First-principles data

Hf2N2Po (P6_3/mmc); r²SCAN+rVV10; volume 16.8 Å³/atom
chalcopyrite-type LiPN2, +2% strain applied along the [100] axis; DFT-PBEsol; volume 9.4 Å³/atom; vs lab value: unstrained LiPN2 (I-42d): volume = 9.31 Å³/atom (diffraction)